First-principles data

Within GW (G0W0 from r2SCAN), GaAl5PAs5 [P3m1] (-2.4% biaxial strain in the (0001) plane) is found to have a calculated lowest direct bandgap of 2.675 eV.

Within HSE06, orthorhombic W3MoSe4Te4 [Pmm2] is found to have a calculated lowest direct bandgap of 1.352 eV.

rhombohedral LaAlB2O6 [R-3] was studied in LDA, where its calculated lowest direct bandgap equals 4.872 eV.

Within HSE06@PBE, triclinic CaMgMo2N6 [P1] ((010) biaxial strain, ε = +2%) is found to have a calculated lowest direct bandgap of 1.181 eV.

Within PBE0, ZnHgS2 [P3m1] is found to have a calculated lowest direct bandgap of 1.903 eV.

trigonal Zr3S2Se4 [P-3m1] was studied in HSE06, where its calculated lowest direct bandgap equals 1.551 eV.

Within HSE06, trigonal Al6NP4As [P3m1] (at a pressure of 6 GPa) is found to have a calculated lowest direct bandgap of 1.082 eV and a median optical transition energy E_med of 6.170 eV.

rhombohedral ordered W0.5Mo0.5O3 [R3m] ([0001] axis strained uniaxially by +2%) was studied in mBEEF, where its calculated lowest direct bandgap equals 2.583 eV.

orthorhombic RbCuS [Cmcm] was studied in r2SCANh, where its calculated lowest direct bandgap equals 2.645 eV.

orthorhombic GaInB6N8 [Pmm2] (at a pressure of 1 GPa) was studied in LDA, where its calculated lowest direct bandgap equals 0.891 eV.

Within LDA (VWN), trigonal Sn3S2Se4 [P-3m1] ((0001) biaxial strain, ε = +4.5%) is found to have a calculated lowest direct bandgap of 0.220 eV.

tetragonal Ag2CuSbS4 [I-4] was studied in HSE12, where its calculated lowest direct bandgap equals 1.563 eV and its reciprocal of the direction-averaged inverse hole effective mass equals 0.476 mₑ.

trigonal Pb2CdS2Se [P-3m1] (at a pressure of 1 GPa) was studied in HSE12s, where its calculated lowest direct bandgap equals 1.236 eV.

Within r2SCANh, HgCd3Se2Te2 [R3m] (-2% biaxial strain in the (10-10) plane) is found to have a calculated lowest direct bandgap of 0.679 eV.

rhombohedral C3H12InN [R3m] (at a pressure of 3 GPa) was studied in GW (G0W0 from PBEsol), where its calculated lowest direct bandgap equals 7.399 eV.

Within PBEsol+SOC, orthorhombic InGa3PSb3 [Amm2] ((100) biaxial strain, ε = -1.5%) (remark: doubtful: the gap is so narrow that the bands may be crossed or inverted) is found to have a calculated lowest direct bandgap of 0.036 eV.

orthorhombic Ga2BN2P [Imm2] ([001] axis strained uniaxially by +2%) was studied in r²SCAN, where its calculated lowest direct bandgap equals 1.579 eV.

the trigonal Cs2CaCdI6 (10-10) surface [P-3m1] (21.4 Å thick layer) was studied in r²SCAN, where its calculated lowest direct bandgap equals 2.903 eV.

Within evGW0@r2SCAN, Al4NP2As [Cm] is found to have a calculated lowest direct bandgap of 1.523 eV.

monoclinic GaAl2N2Sb [P21] (in the unit cell of GaAl2N2As) was studied in HSE06, where its calculated lowest direct bandgap equals 2.009 eV.

tetragonal PtZnF4 [I-4] was studied in PBEsol, where its calculated lowest direct bandgap equals 0.972 eV.

A sheet of SnSe (+6% biaxial strain in its plane) was studied in WC, where its calculated lowest direct bandgap equals 1.186 eV.

orthorhombic In5Sb3Te3 [Pmm2] was studied in HSE06, where its calculated lowest direct bandgap equals 0.643 eV.

triclinic AuInTe2 [P1] ((001) biaxial strain, ε = +0.8%) was studied in HSE06, where its calculated lowest direct bandgap equals 1.635 eV, its energy difference ΔE with respect to the unstrained lattice equals 0.696 meV atom⁻¹ and its mean in-plane stress (negative in compression) equals 0.411 GPa.

tetragonal Ba2TiSnO6 [P4/mmm] was studied in GLLB-SC, where its calculated lowest direct bandgap equals 3.985 eV.

Within r²SCAN, rhombohedral Cd4Zn3Se7 [R3m] (in the unit cell of Cd4Zn3S7) is found to have a calculated lowest direct bandgap of 1.417 eV.

Within HSE06, orthorhombic Ga2BP3 [Cmc21] (uniaxially strained by +1.5% along [010], zero transverse strain) is found to have a calculated lowest direct bandgap of 2.106 eV.

tetragonal Al3NAs2 [I-4m2] was studied in WC, where its calculated lowest direct bandgap equals 0.196 eV.

Within revTPSS, Sn2GeSi [P-4m2] (remark: doubtful: the gap is so narrow that the bands may be crossed or inverted) is found to have a calculated lowest direct bandgap of 0.035 eV.

Within SCAN, trigonal LiScS2 [P-3m1] is found to have a calculated lowest direct bandgap of 2.806 eV.

Within HSE06, trigonal Sc2YAlN4 [P3m1] is found to have a calculated lowest direct bandgap of 2.826 eV.

rhombohedral tin(IV) sulfide (SnS2) [R-3m] was studied in HSE12s, where its calculated lowest direct bandgap equals 2.621 eV. When SnS2 (P-3m1) is measured, the smallest direct gap is 2.88 eV (optical measurement).